First-principles data

distrontium cuprate (Sr2CuO3) [Immm], under biaxial strain of -1.2% in the (001) plane by PBEsol+DMFT => Sommerfeld coefficient γ 2.922 mJ/(mol K²)
RhTaZr2 [Cmmm] by PBEsol+DMFT => Sommerfeld coefficient γ 8.604 mJ/(mol K²)
Ni5Ir7 [Pmm2] by PBEsol+DMFT => Sommerfeld coefficient γ 48.07 mJ/(mol K²)
L21 SnNi2Hf by PBEsol+DMFT => Sommerfeld coefficient γ 5.056 mJ/(mol K²) [observed: Sommerfeld coefficient = 6.36 mJ/(mol K²) (Heusler)]
RhWO5 [Pmma] by PBEsol+DMFT => Sommerfeld coefficient γ 6.706 mJ/(mol K²)
AlRu4Ti3 [I4/mmm] by PBEsol+DMFT => Sommerfeld coefficient γ 6.872 mJ/(mol K²)
Co3Cr [Pm-3m] by PBEsol+DMFT => Sommerfeld coefficient γ 19.912 mJ/(mol K²)
AgTi [Pm-3m] by PBEsol+DMFT => Sommerfeld coefficient γ 19.428 mJ/(mol K²)
ZnNiRhV [P4mm], (110) surface plane, 3.8 Å thick film by PBEsol+DMFT => Sommerfeld coefficient γ 18.852 mJ/(mol K²)
IrCoTi2Zr2Si4 [C222] by PBEsol+DMFT => Sommerfeld coefficient γ 26.37 mJ/(mol K²)
RhHf [Cmcm] by PBEsol+DMFT => Sommerfeld coefficient γ 2.696 mJ/(mol K²) [observed: RhHf (phase not stated): Sommerfeld coefficient = 2.5 mJ/(mol K²) (annealed 2 h at 1300 C, low-temperature specific heat)]
D019 Fe3Ge [P63/mmc], +1.2% axial strain in the [0001] direction by PBEsol+DMFT => Sommerfeld coefficient γ 99.76 mJ/(mol K²)
Ru5CrSi4 [P4/mmm] by PBEsol+DMFT (remark: not the ground state) => Sommerfeld coefficient γ 29.81 mJ/(mol K²)
Ga2Co2Ba [I4/mmm] by PBEsol+DMFT => Sommerfeld coefficient γ 6.350 mJ/(mol K²)
Mn2Ca2P2N [C2/m] by PBEsol+DMFT => Sommerfeld coefficient γ 13.027 mJ/(mol K²)
Zr3Co3Zn2Hg [Amm2], Amm2 order with 50% unlike pairs by PBEsol+DMFT => Sommerfeld coefficient γ 25.263 mJ/(mol K²)
Ba2CoNi3P8 [P-4m2] by PBEsol+DMFT => Sommerfeld coefficient γ 21.83 mJ/(mol K²)
T′-lanthanum cuprate (La2CuO4) by PBEsol+DMFT => Sommerfeld coefficient γ 2.681 mJ/(mol K²)
Ni2SrAs2 [I4/mmm], (100) biaxial strain, ε_∥ = +3%, ε_⊥ = 0 by PBEsol+DMFT => Sommerfeld coefficient γ 8.045 mJ/(mol K²) [observed: Ni2SrAs2 (I4/mmm): Sommerfeld coefficient = 8.7 mJ/(mol K²) (from 0.7 to 3 K, from the heat capacity, on a single crystal)]
copper carbodiimide (CuCN2) [R-3m], -4.5% axial strain in the [0001] direction by PBEsol+DMFT => Sommerfeld coefficient γ 4.208 mJ/(mol K²)
Sn4Pd3NiZr4 [Fmm2] by PBEsol+DMFT => Sommerfeld coefficient γ 31.20 mJ/(mol K²)
ordered Ti0.2Zr0.8 [R-3m] by PBEsol+DMFT => Sommerfeld coefficient γ 5.068 mJ/(mol K²)
Ti2V [Fd-3m] by PBEsol+DMFT => Sommerfeld coefficient γ 39.75 mJ/(mol K²)
Ni2PTe2 [P63/mmc], two-dimensional (2D) nanosheet, 3-layer slab by PBEsol+DMFT => Sommerfeld coefficient γ 7.155 mJ/(mol K²)
IrNb [P4/mmm], under biaxial strain of -1.6% in the (110) plane by PBEsol+DMFT => Sommerfeld coefficient γ 3.968 mJ/(mol K²)
Ni3Mg [P63/mmc], (0001) surface plane, 6.2 Å thick film by PBEsol+DMFT => Sommerfeld coefficient γ 67.04 mJ/(mol K²)
Zr5VAu2 [P-4m2] by PBEsol+DMFT (remark: not the ground state) => Sommerfeld coefficient γ 44.928 mJ/(mol K²)
trititanium aluminide (Ti3Al) [I4/mmm], at the lattice parameters of Ti3In by PBEsol+DMFT => Sommerfeld coefficient γ 13.612 mJ/(mol K²)
CuAsSe4 [C2/m], shear strain of +3.6% between the [100] and [010] directions by PBEsol+DMFT => Sommerfeld coefficient γ 7.374 mJ/(mol K²)
SrMoO3 [Imma] by PBEsol+DMFT => Sommerfeld coefficient γ 5.915 mJ/(mol K²) [observed: Sommerfeld coefficient = 7.9 mJ/(mol K²) (roughly, from the heat capacity, on single crystals)]
CoIr2Ru2 [R3m], (11-20) surface plane, 5.3 Å thick film by PBEsol+DMFT => Sommerfeld coefficient γ 34.490 mJ/(mol K²)
Ni7Pd [P-6m2] by PBEsol+DMFT => Sommerfeld coefficient γ 225.52 mJ/(mol K²)